Computed values

Within OFR2, the Mn-Fe-Al compound MnFe2Al3 (space group Cmmm) (P = 8 GPa) is found to have a volume of 11 Å³/atom. Mo3VS2Se6 (space group Pm) (-2.4% biaxial strain in the (001) plane) was studied in r2SCAN+D3(BJ), where its volume equals 19 Å³/atom. barium zinc fluoride (space group Pnma) was studied in r2SCAN, where its volume equals 15 Å³/atom. When BaZnF4 (Cmc21) is measured, the volume is 14.79 Å³/atom (10 K, diffraction). the Ti-In compound Ti4In3 (space group P6/mmm) was studied in HSE06, where its volume equals 19 Å³/atom. Within r2SCAN, the sodium lithium rhodium sulfide NaLi2Rh3S6 (space group R-3) (under uniaxial strain of +0.8% in the [0001] direction) is found to have a volume of 17 Å³/atom. the scandium indium nitride Sc3InN4 (space group Pmmm) (ε_biax = -2.4% in the (010) plane) was studied in SCAN+rVV10, where its volume equals 11 Å³/atom. Within r2SCAN+rVV10, the barium bismuth antimonide Ba8Bi5Sb (space group I-4) is found to have a volume of 42 Å³/atom. the rubidium cadmium bromide Rb2Cd3Br8 (space group C2/m) was studied in r2SCAN+rVV10, where its volume equals 35 Å³/atom. Mn5B2As (space group I4/mcm) was studied in r2SCAN, where its volume equals 11 Å³/atom. Zn3Al2SeS5 (space group R3) was studied in r2SCAN+rVV10, where its volume equals 21 Å³/atom. Within r2SCAN, the lanthanum manganese nickel silicide LaMnNiSi2 (space group I-4m2) is found to have a volume of 17 Å³/atom. Within r2SCAN+rVV10, RbAgZrSeS2 (space group P21/m) is found to have a volume of 25 Å³/atom. Within r2SCAN+rVV10, Sr5As2P6 (space group C2/m) is found to have a volume of 26 Å³/atom. Within r2SCAN, the lead iron niobium oxide Pb2FeNbO6 (space group Fm-3m) (remark: not the ground state) is found to have a volume of 13 Å³/atom. HfRh4Zn2Si (space group P4/mmm) was studied in MACE-MPA-0 (machine-learned potential), where its volume equals 14 Å³/atom. Within PBEsol, Al2B3N5 (space group I-4m2) (P = 2 GPa) is found to have a volume of 7 Å³/atom. NiCr2SnO6 (space group R3) (-0.75% biaxial strain in the (11-20) plane) was studied in SevenNet-l3i5 (machine-learned potential), where its volume equals 11 Å³/atom. Within r2SCAN+rVV10, C17H13F5N2O2 (space group P-1) is found to have a volume of 9 Å³/atom. the iron germanide Fe2Ge3 (space group P-4c2) was studied in PBE0, where its volume equals 15 Å³/atom. the vanadium iron ruthenium arsenide V2FeRuAs2 (space group P2_1/m) was studied in r2SCAN, where its volume equals 14 Å³/atom. Within TM, Na2MgZnB2N4 (space group C222) is found to have a volume of 14 Å³/atom. Sc2Cr4Si3C3 (space group C2/c) was studied in r2SCAN, where its volume equals 12 Å³/atom. Within r2SCAN+rVV10, La4RuSeS2 (space group P2/m) is found to have a volume of 27 Å³/atom. Zn2SbTe (space group Amm2) was studied in r2SCAN, where its volume equals 24 Å³/atom.